Within r2SCAN+rVV10, InGeSe (R-3m, No. 166) (at 600 K) is found to have a lattice thermal conductivity (κl) along [100] of 7.1 W/mK, a lattice thermal conductivity κl in the b direction of 7.1 W/mK and a lattice part of the thermal conductivity along c of 0.93 W/mK. Within r²SCAN, GaAgSeS (I212121, No. 24) (at 300 K) is found to have a lattice thermal conductivity (κl) along [100] of 0.60 W/mK, a lattice thermal conductivity κl in the b direction of 0.64 W/mK and a lattice part of the thermal conductivity along c of 0.55 W/mK. Mo3Ca2O8 (P-1, No. 2) (at 600 K) was studied in r2SCAN+U, where its lattice thermal conductivity (κl) along [100] equals 3.5 W/mK, its lattice thermal conductivity κl in the b direction equals 4.9 W/mK and its lattice part of the thermal conductivity along c equals 3.5 W/mK. ZrHfO4 (Cmmm, No. 65) (at 300 K) was studied in r²SCAN, where its phonon thermal conductivity (κph) equals 20 W/mK, its isotopically pure lattice thermal conductivity equals 20 W/mK, its phonon thermal conductivity for a grain size of 100 nm equals 12 W/mK, its thermal diffusivity of the lattice equals 7.9 mm²/s, its isochoric heat capacity Cv equals 2.52 MJ/(m³ K) and its heat-capacity-weighted phonon–phonon linewidth in per cent of frequency equals 1.7. Measurements on TaCoSn (F-43m) find a thermal conductivity of 5.7 W/(m K) (300 K, less the electrons' part). half-Heusler TaCoSn (F-43m) (at 300 K) was studied in r²SCAN, where its phonon thermal conductivity (κph) equals 23 W/mK, its isotopically pure lattice thermal conductivity equals 24 W/mK, its phonon thermal conductivity for a grain size of 100 nm equals 14 W/mK, its thermal diffusivity of the lattice equals 10 mm²/s, its isochoric heat capacity Cv equals 2.23 MJ/(m³ K) and its heat-capacity-weighted phonon–phonon linewidth in per cent of frequency equals 0.51. CuBiO3 (Pnma, No. 62) (at 600 K) was studied in r²SCAN, where its lattice thermal conductivity (κl) along [100] equals 1.9 W/mK, its lattice thermal conductivity κl in the b direction equals 3.4 W/mK and its lattice part of the thermal conductivity along c equals 1.8 W/mK. Within r2SCAN+rVV10, RhGaSe3 (Pnma, No. 62) (at 300 K) is found to have a phonon thermal conductivity (κph) of 10 W/mK, an isotopically pure lattice thermal conductivity of 11 W/mK, a phonon thermal conductivity for a grain size of 100 nm of 5.6 W/mK, a thermal diffusivity of the lattice of 6.3 mm²/s, an isochoric heat capacity Cv of 1.65 MJ/(m³ K) and a heat-capacity-weighted phonon–phonon linewidth in per cent of frequency of 0.58. PdGeS3 (C2/m, No. 12) (at 300 K) was studied in r2SCAN+rVV10, where its phonon thermal conductivity (κph) equals 16 W/mK, its isotopically pure lattice thermal conductivity equals 18 W/mK, its phonon thermal conductivity for a grain size of 100 nm equals 9.4 W/mK, its thermal diffusivity of the lattice equals 9.6 mm²/s, its isochoric heat capacity Cv equals 1.71 MJ/(m³ K) and its heat-capacity-weighted phonon–phonon linewidth in per cent of frequency equals 0.60. Within r2SCAN+rVV10, BaCaMgSbAs (Cmc21) (at 300 K) is found to have a lattice thermal conductivity (κl) along [100] of 2.4 W/mK, a lattice thermal conductivity κl in the b direction of 1.6 W/mK and a lattice part of the thermal conductivity along c of 2.3 W/mK. Within r²SCAN, PtRb2C2 (P-3m1, No. 164) (at 300 K) is found to have a lattice thermal conductivity (κl) along [100] of 1.4 W/mK, a lattice thermal conductivity κl in the b direction of 1.4 W/mK and a lattice part of the thermal conductivity along c of 17 W/mK. Within r2SCAN+U, TiVF6 (R-3) (at 300 K) is found to have a phonon thermal conductivity (κph) of 6.4 W/mK, an isotopically pure lattice thermal conductivity of 6.4 W/mK, a phonon thermal conductivity for a grain size of 100 nm of 5.5 W/mK, a thermal diffusivity of the lattice of 2.6 mm²/s, an isochoric heat capacity Cv of 2.47 MJ/(m³ K) and a heat-capacity-weighted phonon–phonon linewidth in per cent of frequency of 2.1. Within r2SCAN+rVV10, AgScSnSe4 (Imma) (at 300 K) is found to have a lattice thermal conductivity (κl) along [100] of 1.9 W/mK, a lattice thermal conductivity κl in the b direction of 1.8 W/mK and a lattice part of the thermal conductivity along c of 1.8 W/mK. Within r²SCAN, RuBiS (P21/c, No. 14) (at 600 K) is found to have a lattice thermal conductivity (κl) along [100] of 7.8 W/mK, a lattice thermal conductivity κl in the b direction of 7.0 W/mK and a lattice part of the thermal conductivity along c of 7.6 W/mK. Within r²SCAN, Ni4Zr2HfSb4 (I-42m, No. 121) (at 600 K) is found to have a phonon thermal conductivity (κph) of 3.9 W/mK, an isotopically pure lattice thermal conductivity of 3.9 W/mK, a phonon thermal conductivity for a grain size of 100 nm of 2.8 W/mK, a thermal diffusivity of the lattice of 1.9 mm²/s, an isochoric heat capacity Cv of 2.04 MJ/(m³ K) and a heat-capacity-weighted phonon–phonon linewidth in per cent of frequency of 1.4. MgSrBaSbAs (Cmc21, No. 36) (at 300 K) was studied in r2SCAN+rVV10, where its phonon thermal conductivity (κph) equals 2.1 W/mK, its isotopically pure lattice thermal conductivity equals 2.1 W/mK, its phonon thermal conductivity for a grain size of 100 nm equals 1.5 W/mK, its thermal diffusivity of the lattice equals 1.7 mm²/s, its isochoric heat capacity Cv equals 1.20 MJ/(m³ K) and its heat-capacity-weighted phonon–phonon linewidth in per cent of frequency equals 1.4. Within r²SCAN, CoGe2 (Cmce) (at 600 K) (remark: metallic, and in good metals electrons carry most of the heat; by r2SCAN, their part is 40 W/(m K) at 300 K; the lattice part leaves out scattering by electrons, so may be too high) is found to have a phonon thermal conductivity (κph) of 3.1 W/mK, an isotopically pure lattice thermal conductivity of 3.2 W/mK, a phonon thermal conductivity for a grain size of 100 nm of 2.6 W/mK, a thermal diffusivity of the lattice of 1.1 mm²/s, an isochoric heat capacity Cv of 2.88 MJ/(m³ K) and a heat-capacity-weighted phonon–phonon linewidth in per cent of frequency of 3.4.